Calculated properties

When Sn2GeSi (C2, No. 5) is calculated with PET-MAD-S 1.6 (machine-learned potential) (remark: without LO-TO splitting), the ω_max(Γ) is 430 cm⁻¹.

When CaYO(BO3) (Pnma, No. 62) is calculated with r2SCAN (remark: without LO-TO splitting), the ω_max(Γ) is 1345 cm⁻¹.

We ran PBEsol+D3 on Hg2ZnSeTe2 (I-4m2, No. 119) (remark: without LO-TO splitting) and found that its ω_max(Γ) is 186 cm⁻¹.

We ran r2SCAN on SrSbO2Cl (Cmcm, No. 63) (remark: without LO-TO splitting) and found that its ω_max(Γ) is 607 cm⁻¹.

When Cu3Sn4 (C2/m) is calculated with r2SCAN (remark: without LO-TO splitting), the ω_max(Γ) is 202 cm⁻¹.

We ran PBEsol on MgAg2SiTe4 (I-4, No. 82) (remark: without LO-TO splitting) and found that its ω_max(Γ) is 335 cm⁻¹.

When SrCaIr2Fe2Si4 (C222, No. 21) (lattice parameters set to SrCaIr2Fe2Ge4 values) is calculated with r2SCAN (remark: without LO-TO splitting), the ω_max(Γ) is 447 cm⁻¹.

When ZnBe3O4 (I-42m, No. 121) is calculated with r2SCAN (remark: without LO-TO splitting), the ω_max(Γ) is 798 cm⁻¹.

When L12 Fe3Ge ([111] axis strained uniaxially by -3%) is calculated with SevenNet-0 (machine-learned potential) (remark: without LO-TO splitting), the ω_max(Γ) is 232 cm⁻¹.

When CaSn5Se6 (C2/m, No. 12) is calculated with r²SCAN+rVV10 (remark: has imaginary modes; without LO-TO splitting), the ω_max(Γ) is 190 cm⁻¹.

When NaRuS3 (R-3, No. 148) is calculated with MACE-MPA-0 (machine-learned potential) (remark: without LO-TO splitting), the ω_max(Γ) is 337 cm⁻¹.

We ran HSE06 on PdNi2AgCu2 (Cmmm, No. 65) (remark: doubtful; without LO-TO splitting) and found that its ω_max(Γ) is 260 cm⁻¹.

When BeCdO2 (Pmn21, No. 31) is calculated with PBEsol+D3(BJ)-ATM (remark: without LO-TO splitting), the ω_max(Γ) is 833 cm⁻¹.

We ran PBEsol on Ni3Co (Pm-3m, No. 221) (lattice parameters set to Ni3Sn values) (remark: without LO-TO splitting) and found that its ω_max(Γ) is 174 cm⁻¹.

When MgNi3S4 (P-43m, No. 215) (+4.5% shear, axes [001] and [110]) is calculated with r2SCAN (remark: without LO-TO splitting), the ω_max(Γ) is 468 cm⁻¹.

When lutetium oxysulfide (Lu2O2S) (P-3m1, No. 164) is calculated with PBEsol (remark: without LO-TO splitting), the ω_max(Γ) is 479 cm⁻¹.

We ran MACE-MPA-0+D3(BJ) (machine-learned potential) on Ag2ZnSnS3Te (Cm) (remark: without LO-TO splitting) and found that its ω_max(Γ) is 305 cm⁻¹.

We ran PBEsol on HgSbOSe (C2, No. 5) (remark: without LO-TO splitting) and found that its ω_max(Γ) is 484 cm⁻¹.

When alpha-Ti (P63/mmc) (+4.5% shear strain between [11-20] and [1-100]) is calculated with LDA (remark: without LO-TO splitting), the ω_max(Γ) is 207 cm⁻¹.

When Pt3Ni2In (P4/mmm, No. 123) (lattice parameters set to Pt3Ni2Au values) is calculated with PBEsol (remark: without LO-TO splitting), the ω_max(Γ) is 246 cm⁻¹.

When RbCu2VS4 (Ama2, No. 40) (+2.25% shear, axes [100] and [010]) is calculated with r2SCAN (remark: without LO-TO splitting), the ω_max(Γ) is 484 cm⁻¹.

When MgZr3Co2 (P4/mmm, No. 123) is calculated with PET-OMat-S (machine-learned potential) (remark: without LO-TO splitting), the ω_max(Γ) is 239 cm⁻¹.

When Na2SnGeCl6 (R3, No. 146) ([1-100] axis strained uniaxially by -0.5%) is calculated with r2SCAN (remark: without LO-TO splitting), the ω_max(Γ) is 295 cm⁻¹.

When KGaPo2 (I4/mcm, No. 140) is calculated with HSE06 (remark: without LO-TO splitting), the ω_max(Γ) is 203 cm⁻¹.

We ran HSE06 on Sc2Ni2Si (Immm, No. 71) (-1.5% biaxial strain parallel to (001)) (remark: without LO-TO splitting) and found that its ω_max(Γ) is 397 cm⁻¹.

We ran rev-vdW-DF2 on 3R-WS2 (R3m) (remark: without LO-TO splitting) and found that its ω_max(Γ) is 425 cm⁻¹. As measured, WS2 (P63/mmc) has a highest zone-centre phonon of 438 cm⁻¹ (at 300 K, by infrared reflectance, on a pressed pellet).

We ran MACE-MPA-0 (machine-learned potential) on Ti3MoCu4 (R-3m, No. 166) (remark: without LO-TO splitting) and found that its ω_max(Γ) is 249 cm⁻¹.

When FeCoAl (P63/mmc, No. 194) is calculated with MACE-MPA-0 (machine-learned potential) (remark: without LO-TO splitting), the ω_max(Γ) is 366 cm⁻¹.

We ran PBEsol on Li2Ag2SeTe (P-6m2, No. 187) (remark: without LO-TO splitting) and found that its ω_max(Γ) is 301 cm⁻¹.

We ran r²SCAN+rVV10 on Ca3As4 (Fdd2) (remark: without LO-TO splitting) and found that its ω_max(Γ) is 249 cm⁻¹.

We ran r2SCAN on iridium diphosphide (IrP2) (P21/c, No. 14) (remark: without LO-TO splitting) and found that its ω_max(Γ) is 526 cm⁻¹.

We ran SevenNet-l3i5 (machine-learned potential) on LaIn2BiTe4 (P2/m) (+2.4% biaxial strain in the (001) plane) (remark: without LO-TO splitting) and found that its ω_max(Γ) is 106 cm⁻¹.